First-principles data

| crystal | space group | system | method | remark | volume per atom [Å³/atom] | experiment |
|---|---|---|---|---|---|---|
| L10 PdZn | - | - | r2SCAN meta-GGA | - | 13.9 | volume = 14.06 Å³/atom (diffraction) |
| cubic Sr$_{2}$LuFeO$_{6}$ | Fm$\bar{3}$m | - | MACE-MPA-0+D3(BJ) (machine-learned potential) | - | 13.0 | - |
| tetragonal ZrPtIn$_{5}$ | P4/mmm | - | r²SCAN+SOC | - | 22.2 | - |
| tetragonal Hf$_{4}$FeZn$_{3}$ | P4/mmm | in the ferromagnetic phase | HSE12s | doubtful | 18.3 | - |
| tetragonal Li$_{4}$BaPb$_{8}$ | I4/mmm | - | r2SCAN meta-GGA | - | 27.4 | - |
| orthorhombic Y$_{3}$Ir$_{2}$Ge$_{6}$ | Immm | - | r2SCAN meta-GGA | - | 20.0 | - |
| monoclinic ZnSiS$_{3}$ | C2/m | - | HSE06 hybrid DFT | - | 23.6 | - |
| Ce5Sn3 | I4/mcm | - | r²SCAN+rVV10 | - | 30.6 | volume = 30.59 Å³/atom (diffraction) |
| rhombohedral Sc$_{4}$Ni$_{2}$Cu | R$\bar{3}$m | - | r2SCAN meta-GGA | - | 17.8 | - |
| CuNi4Al5 | P3m1 | at 2 GPa | CHGNet 0.3.0 (machine-learned potential) | - | 12.8 | - |
| orthorhombic Sc$_{2}$InYN$_{4}$ | Cmmm | - | DFT (PBEsol) | - | 12.3 | - |
| Mg4Hg2Te3S3 | P1 | - | PET-OMAD-S+D3(BJ) (machine-learned potential) | - | 27.2 | - |
| CrB-type YGe | - | - | SevenNet-l3i5 (machine-learned potential) | - | 23.0 | - |
| PbS | P4/nmm | - | r²SCAN+rVV10 | - | 25.9 | PbS (Fm-3m): volume = 26.15 Å³/atom (diffraction) |
| orthorhombic GdCuO$_{3}$ | Pbcm | - | r2SCAN meta-GGA | - | 12.5 | - |
| ZrRhAs | F-43m | - | r2SCAN meta-GGA | - | 18.7 | - |